AuCd in P4/mmm, #123 by AM05 => atomic volume 18.3 A^3/atom [lab value: AuCd (Pm-3m): volume = 18.30 Å³/atom (diffraction)]
PdCuGa2 in P4/mmm, #123 by GGA-PBEsol => atomic volume 13.8 A^3/atom
SrCaAu2Zn2 in P21/c, #14, 2 + 2 superlattice by SevenNet-l3i5 (machine-learned potential) => atomic volume 23.2 A^3/atom
Hf3ON in Fddd, #70 by GGA-PBEsol => atomic volume 13.6 A^3/atom
CrIr in P-6m2, #187 by revTPSS => atomic volume 12.8 A^3/atom
AuCuIn4 in P4/mmm, -0.5% biaxial strain in the (110) plane by GGA-PBEsol => atomic volume 21.8 A^3/atom
CaLaCu in I4mm, #107 by r2SCAN+rVV10 => atomic volume 28.7 A^3/atom
LaPuBr5 in P21/m by r2SCAN+rVV10 => atomic volume 31.7 A^3/atom
In2Si2S5O in Cm, #8 by SevenNet-l3i5 (machine-learned potential) => atomic volume 21.0 A^3/atom
Pt4CoRuCu8 in P2/m by GGA-PBEsol => atomic volume 12.7 A^3/atom
ZrTiPbS2 in Cmcm, #63 by HSE => atomic volume 20.5 A^3/atom
Ru2RhAgAl6 in Amm2, #38 by PET-OMat-S (machine-learned potential) => atomic volume 14.4 A^3/atom
Be2AgGaSe4 in I-42m, #121 by GGA-PBEsol => atomic volume 20.3 A^3/atom
LaAg2Sb2 in Cmcm, #63 by r2SCAN+rVV10 => atomic volume 24.5 A^3/atom
Mg2Co2Pb in P4/mbm, #127 by SevenNet-l3i5 (machine-learned potential) (remark: doubtful: it relaxed to a cell whose proportions differ from the given one's by over 8%) => atomic volume 17.0 A^3/atom
Sr2Pt6SnSi in C2/m by r²SCAN => atomic volume 21.6 A^3/atom
AsSeCl in R3m, #160 by PET-OMAD-S+D3(BJ) (machine-learned potential) => atomic volume 22.5 A^3/atom
GaAlSe3 in Cm, #8 by r2SCAN+rVV10 => atomic volume 24.7 A^3/atom
α-LaC2 by PBE+D3 => atomic volume 16.7 A^3/atom [lab value: volume = 16.95 Å³/atom (diffraction)]
Y3AlH in Pm-3m by r²SCAN => atomic volume 22.0 A^3/atom
Gd2GePo in R-3m, #166 by r2SCAN+rVV10 => atomic volume 29.2 A^3/atom
MgPb2SnS4 in C2/m, #12 by MACE-MPA-0 (machine-learned potential) => atomic volume 24.3 A^3/atom
ZnP in P-1, #2 by r²SCAN => atomic volume 18.2 A^3/atom
K2CdSiSe4 in I-42m, #121 by SCAN => atomic volume 27.0 A^3/atom
NbW4V5 in P4/mmm by DFT-LDA => atomic volume 14.1 A^3/atom
K2Ce2S5 in Cmce, #64 by r2SCAN+rVV10 => atomic volume 25.0 A^3/atom
In5GaP2Bi4 in C2, #5 by PET-OMat-S (machine-learned potential) => atomic volume 33.9 A^3/atom
MoReS3Cl in P-1, #2 by r2SCAN+rVV10 => atomic volume 19.0 A^3/atom
Zr3Ir2AuAl3 in P-62m, #189 by r²SCAN => atomic volume 17.7 A^3/atom
ZrCu3 in P63/mmc, #194 by PET-MAD-S 1.6 (machine-learned potential) => atomic volume 14.4 A^3/atom
Y2ScZn in Imm2 by r²SCAN => atomic volume 25.8 A^3/atom
Mg6Rh2Pt in P-3m1, #164 by r²SCAN => atomic volume 16.6 A^3/atom